Values from experiment

Pb5(PO4)3F (apatite, P63/m, 42 atoms per cell, synthetic) | measured | conventional cell volume 602.2 Å³
Ti2Pd3 (Cmcm, 20 atoms per cell, diffraction) | measured | conventional cell volume 306.5 Å³
KAlF4 (P21/m, 24 atoms per cell, diffraction) | measured | conventional cell volume 325.8 Å³
UNi2 (MgZn2 type, P63/mmc, Z = 4) | measured | conventional cell volume 176 Å³
NiVSb (half-Heusler, F-43m, Z = 4) | measured | conventional cell volume 193.1 Å³
CsBSi2O6 (kirchhoffite, tetragonal, I41/acd, 160 atoms per cell, natural mineral) | measured | conventional cell volume 2186 Å³
EuAg2 (Imma, Z = 4, diffraction) | measured | conventional cell volume 290.6 Å³
C9H5F2 (P-1, Z = 2, 296 K, diffraction) | measured | conventional cell volume 334.6 Å³
SmInAu2 (Fm-3m, 16 atoms per cell) | measured | conventional cell volume 339 Å³
NdCrS3 (Pnma, 20 atoms per cell) | measured | conventional cell volume 378.6 Å³
LaAl2Ag3 (P6/mmm, 6 atoms per cell, diffraction) | measured | conventional cell volume 121.3 Å³
GeBr4 (Pa-3, Z = 8, 213 K, diffraction) | measured | conventional cell volume 1395 Å³